First-principles data

We ran SevenNet-l3i5 (machine-learned potential) on Sn5SSe3Te (space group R3m) (-1.5% uniaxial strain along [0001]) and found that its average volume per atom is 28 Å3/atom. When trigonal NiS2O6F2 (space group P-3) is calculated with r²SCAN+U+rVV10, the average volume per atom is 13 Å3/atom. We ran TM on tetragonal HfIr2Ga (space group I4/mmm) ((001) in-plane biaxial strain of -2.4%) and found that its average volume per atom is 15 Å3/atom. When LaMgON (space group Pca21) is calculated with DFT (r2SCAN), the average volume per atom is 16 Å3/atom. We ran r²SCAN-L on monoclinic InAl2NAs2 (space group Cm) (under an applied pressure of 12 GPa) and found that its average volume per atom is 17 Å3/atom. When cubic Sr2NdRuO6 (space group Fm-3m) is calculated with DFT (PBEsol) (remark: doubtful), the average volume per atom is 14 Å3/atom. When tetragonal Na2Ag2Br3I (space group P4/mmm) is calculated with PBE0, the average volume per atom is 27 Å3/atom. When rhombohedral Co3CuGa4 (space group R3) is calculated with r²SCAN+rVV10, the average volume per atom is 12 Å3/atom. We ran MS1 on YNi4Sn (space group Cmmm) and found that its average volume per atom is 15 Å3/atom. We ran DFT (PBEsol) on rhombohedral NaCl (space group R3m) and found that its average volume per atom is 29 Å3/atom. When NaCl (Fm-3m) is measured, the volume is 22.43 Å³/atom (298 K, diffraction). When hexagonal WS2 (space group P-6m2) (under an applied pressure of 4.5 GPa) is calculated with GFN1-xTB (tight binding), the average volume per atom is 17 Å3/atom. In the lab, WS2 (R3m) at ambient pressure shows a volume of 17.74 Å³/atom (diffraction). When orthorhombic BaBF5 (space group Amm2) is calculated with DFT (r2SCAN), the average volume per atom is 14 Å3/atom. When rhombohedral YRh(BO3)2 (space group R32) is calculated with DFT (r2SCAN), the average volume per atom is 10 Å3/atom. When trigonal Hf2GeO6 (space group P-31c) is calculated with DFT (r2SCAN), the average volume per atom is 11 Å3/atom. When P2TeO7 (space group P-1) is calculated with DFT (r2SCAN), the average volume per atom is 14 Å3/atom. We ran PET-MAD-S 1.6 (machine-learned potential) on trigonal GaB2P2Sb (space group P3m1) and found that its average volume per atom is 16 Å3/atom.